Calculated properties

| formula | symmetry | system | theory | remark | result | experiment |
|---|---|---|---|---|---|---|
| Cd2Ga3CrO8 | R-3m | - | r²SCAN+U | - | electric field gradient (EFG) V_zz at chromium nuclei -2.19 ×10²¹ V/m²; η_Q(Cr) 0.00; unsigned quadrupole coupling constant (QCC) of Cr 7.95 MHz; Cr NQR frequency ν_NQR (highest line) 3.97 MHz | - |
| CuCo2HoB2 | Cmmm, orthorhombic | - | r2SCAN | 4f moments left out | net spin moment 0.00 μB/atom | - |
| In3PdRh2Mg3 | P-62m, hexagonal | - | r2SCAN | - | electric field gradient (EFG) V_zz at magnesium nuclei -1.03 ×10²¹ V/m²; η_Q(Mg) 0.90; unsigned quadrupole coupling constant (QCC) of Mg 4.94 MHz; Mg NQR frequency ν_NQR (highest line) 1.33 MHz; electric field gradient (EFG) V_zz at rhodium nuclei 2.39 ×10²¹ V/m²; η_Q(Rh) 0.00 | - |
| SnRhTm(11-20) slab | P-62m, hexagonal | outermost layer Tm, subsurface 3 Rh | r2SCAN | - | vacuum work function 3.66 eV | - |
| Sc4CSb2N | P-3m1, trigonal | - | r2SCAN | - | DOS at the Fermi level (SOC included) 0.51 per eV per atom | - |
| CdRb4F6 | R-3c, rhombohedral | - | r2SCAN | - | CBM effective mass 0.53 m₀ | - |
| Au2Mg3Sc | Pmc21, orthorhombic | - | r2SCAN | - | ε_2^inter(3 eV) 9.1; ε_2^inter(5 eV) 4.1 | - |
| Ni3CoNb2 | P63/mmc, hexagonal | - | r²SCAN with spin–orbit coupling | - | Co orbital magnetic moment (spin quantization axis along c) 0.076 Bohr magnetons; orbital contribution to the Co magnetic moment with spins oriented along the a axis 0.062 Bohr magnetons; orbital contribution to the Ni magnetic moment with spins oriented along the a axis 0.019 Bohr magnetons | - |
| amorphous 46.2SiO2–18.3La2O3–35.5ZrO2 (mol%) | - | - | r²SCAN+rVV10 | a learned potential made the glass | c_v (harmonic, 100 K) 0.195 J g⁻¹ K⁻¹; c_v (harmonic, 150 K) 0.288 J g⁻¹ K⁻¹; c_v (harmonic, 200 K) 0.359 J g⁻¹ K⁻¹; c_v (harmonic, 250 K) 0.414 J g⁻¹ K⁻¹; c_v (harmonic, 300 K) 0.456 J g⁻¹ K⁻¹; c_v (harmonic, 400 K) 0.514 J g⁻¹ K⁻¹ | - |
| Ti4CN3 | Pm-3m | - | r2SCAN | - | volume 9.6 Å³/atom | - |
| LiZnSO4F | Pnma, orthorhombic | - | r2SCAN | - | hole effective mass along the b axis 0.93 m₀; m_h* (∥ a) 3.0 m₀; hole eff. mass (c direction) 7.2 m₀ | - |
| Ba5Si2As | I4/mcm, tetragonal | - | r2SCAN | - | volume dependence of the magnetic moment, ∂ln m/∂ln V -0.15; incompressibility K 28.6 GPa | - |
| In2RhCa | Cmcm, orthorhombic | - | PBEsol | - | formation energy per atom -0.56 eV atom⁻¹ | - |
| Bi2LaO4Cl | P4/mmm, tetragonal | - | PBEsol+SOC | - | theoretical energy gap 1.05 eV | Bi2LaO4Cl (P21/c): band gap = 2.79 eV (powder, optical absorption edge) |
| Ir5BeGa4 | P4/mmm | - | r2SCAN | - | ε_2^inter(3 eV) 14; ε_2^inter(5 eV) 8.2 | - |
| Sc3Cu3Zn8 | Immm | - | r2SCAN | - | volume 15.4 Å³/atom | - |